DFT results

Task: estimate the r²SCAN result for 3R-CaGe2.
Answer: D_calc 4.29 g cm⁻³, E_compound − E_competing phases -56 meV/atom, cohesive energy (E_coh) 3.84 eV atom⁻¹ and N(EF) 0.15 per eV per atom

Task: estimate the r²SCAN result for CsGaOCl2 (Pbcm, no. 57).
Answer: total magnetic moment per atom 0.00 μ_B/atom

Task: estimate the r2SCAN+rVV10 result for PbSn(CN2)2 (Pmc21, no. 26).
Answer: cell volume per atom 15.2 Å3/atom

Q: What does GGA-PBEsol give for ordered Ge0.75Si0.25 (C2/m, no. 12) (-3% biaxial strain in (001), no Poisson relaxation)?
A: The calculated electronic band gap is 0.00 eV.

Task: estimate the r2SCAN+rVV10 result for Zr2CSe2 (P-3m1).
Answer: cell volume per atom 19.8 Å3/atom

Q: What does rev-vdW-DF2 give for hcp Re (P63/mmc)?
A: The calculated electronic band gap is 0.00 eV.
In the lab, it shows a band gap of 0 eV (a metal, no gap).

Q: What does r²SCAN give for FeCoGaSi (F-43m, no. 216)?
A: The modulus of rigidity (G) is 101 GPa and the Young's modulus is 259 GPa.

Q: What does GGA-PBEsol give for ZrPtGe (F-43m, no. 216)?
A: The lowest optical phonon frequency at Γ (imaginary shown as negative) is 177.8 1/cm, the ⟨ε∞⟩ is 17.23, the orientation-averaged phonon thermal conductivity at room temperature is 15.30 W m-1 K-1, the directionally averaged lattice thermal conductivity at room temperature without isotope scattering is 15.96 W m-1 K-1, the directionally averaged long-wavelength refractive index is 4.151 and the birefringence (ne − no) is 0.000.

Q: What does GGA-PBEsol give for WTaC2 (P3m1, no. 156)?
A: The product of resistivity and electron mean free path in the ab plane is 17.46 10⁻¹⁶ Ω m² and the product of resistivity and electron mean free path along the c direction is 6.367 10⁻¹⁶ Ω m².

Q: What does GGA-PBEsol give for WTaC (R3m, no. 160)?
A: The stiffness matrix element C13 is 206.3 GPa, the stiffness matrix element C33 is 517.2 GPa, the stiffness matrix element C44 is 46.01 GPa, the intraband plasma frequency ωp (isotropic average) is 5.587 eV, the Drude ħω_p (ab-plane component) is 5.707 eV and the c-axis Drude plasma frequency is 5.339 eV.

Q: What does GLLB-SC give for Mg2PI (R-3m, no. 166)?
A: The calculated lowest direct bandgap is 3.151 eV.

Task: estimate the HSE result for IrAsP (P21/c, no. 14).
Answer: calculated minimum direct band gap 1.75 eV

Task: estimate the HSEsol result for a sheet of GeSb2Te4.
Answer: calculated electronic band gap 0.52 eV

Q: What does r2SCAN, of the electrons alone, at long wavelengths give for Ag3TaTe4 (P-43m, no. 215)?
A: The refractive index anisotropy (Δn) is 0.000 and the index of refraction (n) is 2.594.

Q: What does GGA-PBE give for Na (C2/m, no. 12)?
A: The cell volume per atom is 36.4 Å3/atom.
In experiments on Na (Im-3m), the volume is 37.71 Å³/atom (5 K, diffraction).

Q: What does r²SCAN give for Cs3Cd4As4 (Pmm2, no. 25)?
A: The plasma frequency anisotropy ωp,mid/ωp,min is 5.7.

Task: estimate the HSE result for ilmenite-type ZnGeO3 (R-3).
Answer: calculated minimum direct band gap 4.64 eV, D_calc 6.25 g cm⁻³ and E_compound − E_competing phases 37 meV/atom

Q: What does r²SCAN give for Sc2Ir (Fd-3m, no. 227)?
A: The ΔHf is -0.80 eV atom⁻¹.

Task: estimate the PET-OMat-S (machine-learned potential) result for ordered Sc0.5Al0.5N (R-3m, no. 166).
Answer: ΔHf -1.54 eV atom⁻¹

Task: estimate the r²SCAN result for ordered In0.5Ga0.5N (Pna21, no. 33).
Answer: optical dielectric constant 6.65, lowest Γ-point optical vibrational wavenumber 102 1/cm, maximum zone-center phonon frequency with LO-TO splitting 681 1/cm and mean wavenumber of the polar vibrational modes 462 1/cm

Q: What does r²SCAN give for L12 Pt3In ((001) biaxial strain, ε = -1.5%)?
A: The cell volume per atom is 16.0 Å3/atom.
In experiments on unstrained Pt3In (Pm-3m), the volume is 15.86 Å³/atom (diffraction).

Q: What does GGA-PBEsol give for rock-salt NbC (Fm-3m, no. 225) (uniaxial [110] strain of +2.4%, laterally clamped)?
A: The lowest optical phonon frequency at Γ (imaginary shown as negative) is 500.7 1/cm, the EPC constant λ is 0.888 and the electronic mean free path at room temperature is 3.543 nm.
Measurements on unstrained NbC (Fm-3m) find an electron–phonon coupling constant of 0.61.

Task: estimate the r2SCAN, harmonic result for Th3Ti2N6 (I4/mmm).
Answer: softest optical mode frequency at the Γ point (r2SCAN, negative for an unstable mode) 56 1/cm, frequency of the top phonon branch at Γ at the r2SCAN level, ignoring LO-TO splitting 622 1/cm, lowest wavenumber of the cell-doubling phonons calculated with r2SCAN (negative if imaginary) 46 1/cm, phonon ω_min (r2SCAN, negative if imaginary, else 0) 0 1/cm, ω_max (r2SCAN) 829 1/cm and r2SCAN phonon frequency averaged over all modes 309 1/cm

Q: What does r²SCAN give for KPaF6 (R-3)?
A: The total magnetic moment per atom is 0.00 μ_B/atom.